Computed values

With HSE06, we obtain for YOBr2 [C2/m] a theoretical energy band gap of 3.27 eV.
Calculations on Sc4C3 [R-3m] with PBEsol yield a theoretical energy band gap of 0.19 eV.
Calculations on AgCuAl2Te4 [I-4] with HSE06+D3 yield a theoretical energy band gap of 2.32 eV.
With HSE06, we obtain for BaSr4Au2O8 [I4/mmm] a theoretical energy band gap of 3.02 eV.
Calculations on chalcopyrite CuBS2 with DD-r²SCANH with spin-orbit coupling yield a theoretical energy band gap of 2.79 eV. Experiment gives it an optical gap of 3.61 eV (at an unstated temperature, by diffuse reflectance, on a powder).
With r²SCAN+U, we obtain for Mg3Ni2F12 [Cmmm] a theoretical energy band gap of 1.29 eV.
Calculations on Sr3La2W2O12 [R-3] with r²SCAN+rVV10 yield a theoretical energy band gap of 3.67 eV.
Calculations on KCdSb3O6 [R3] with r2SCAN yield a theoretical energy band gap of 1.85 eV.
With r²SCAN+rVV10, we obtain for CuPt-type PtAg a theoretical energy band gap of 0.00 eV.
Calculations on BeP2O6 [P43212] with evGW0 yield a theoretical energy band gap of 10.27 eV.
With an optimally tuned hybrid with spin-orbit coupling, we obtain for Be2GeO4 [R-3] a theoretical energy band gap of 7.88 eV.
With HSE06, we obtain for Au2As2O7 [Imm2] a theoretical energy band gap of 2.22 eV.
Calculations on rock-salt SrS [Fm-3m] (+1.5% biaxial strain in the (111) plane) with GW (G0W0 from PBE) yield a theoretical energy band gap of 3.94 eV. When unstrained SrS (Fm-3m) is measured, the band gap is 4.1 eV.
Calculations on Lu3Ta2O9(OH) [Cc] with r²SCANh yield a theoretical energy band gap of 4.80 eV.
With r²SCAN+rVV10, we obtain for P5Te [C2/m] a theoretical energy band gap of 0.00 eV.
With HSE06@PBE, we obtain for Al2AsP [P-4m2] (1 + 1 superlattice) a theoretical energy band gap of 1.92 eV.